When HfZrCSe (P-3m1) is calculated with DFT (r2SCAN), the volume per atom is 16.2 Å3/atom.
When Li4PtRhO6 (C2) is calculated with DFT (r2SCAN), the volume per atom is 9.1 Å3/atom.
We ran DFT (r2SCAN) on SrNi2Ge (R-3m) and found that its volume per atom is 19.0 Å3/atom.
When Cd5SSeTe3 (R3m) (R3m order with 14% unlike pairs) is calculated with Stillinger-Weber (force field), the volume per atom is 30.7 Å3/atom.
When Si (P42/ncm) is calculated with r2SCANh, the volume per atom is 20.8 Å3/atom. Measurements on Si (Fd-3m) find a volume of 20.02 Å³/atom (diffraction).
We ran DFT (r2SCAN) on TaMo2C2 (R-3m) and found that its volume per atom is 11.9 Å3/atom.
We ran DFT (PBEsol) on AlCo (Pnma) and found that its volume per atom is 11.7 Å3/atom.
We ran rigid-ion Morse (force field) on ZrGeO4 (I41/a) (+1.5% biaxial strain in the (001) plane) and found that its volume per atom is 10.7 Å3/atom. As measured, unstrained ZrGeO4 (I41/a) has a volume of 10.41 Å³/atom (diffraction).
When Ga5AlN2As4 (Cm) (+3% uniaxial strain along [001]) is calculated with PET-OMAD-S (machine-learned potential), the volume per atom is 18.5 Å3/atom.
We ran r2SCAN+rVV10 on SrY2Se3 (P-3m1) and found that its volume per atom is 25.5 Å3/atom.
When TaNb2Sb3 (Imm2) (pressurized to 1.5 GPa) is calculated with hybrid DFT (HSE06), the volume per atom is 20.6 Å3/atom.
When Na2SnZrSe2S2 (P2/m) is calculated with AM05, the volume per atom is 23.2 Å3/atom.
We ran AM05 on HoIr (Pm-3m) and found that its volume per atom is 18.9 Å3/atom. When it is measured, the volume is 19.36 Å³/atom (diffraction).
We ran DFT (r2SCAN) on Ce6ZnSi2S14 (P3) and found that its volume per atom is 22.8 Å3/atom.
When YSe2S (Cmcm) is calculated with r2SCAN+rVV10, the volume per atom is 21.9 Å3/atom.
We ran BEEF-vdW on Ti2NbWCu2 (P4mm) and found that its volume per atom is 15.4 Å3/atom.
When TiVN2 (R-3m) is calculated with DFT (r2SCAN), the volume per atom is 9.3 Å3/atom.
When CoV2Se4 (C2/m) is calculated with DFT (r2SCAN), the volume per atom is 18.9 Å3/atom.
When AgRuS3 (Pnma) is calculated with r2SCAN+rVV10, the volume per atom is 17.0 Å3/atom.
When beta-lithium aluminide (Fd-3m) is calculated with DFT (PBEsol), the volume per atom is 15.8 Å3/atom.
When La2Ir2Al3 (C2/m) is calculated with DFT (r2SCAN), the volume per atom is 20.9 Å3/atom.
We ran r2SCAN+rVV10 on Bi3SiS6 (P-1) and found that its volume per atom is 25.1 Å3/atom.
We ran r2SCAN+rVV10 on Ta3MoS8 (Cm) and found that its volume per atom is 19.1 Å3/atom.
When InGa4PSb4 (I-4) is calculated with DFT (r2SCAN), the volume per atom is 27.9 Å3/atom.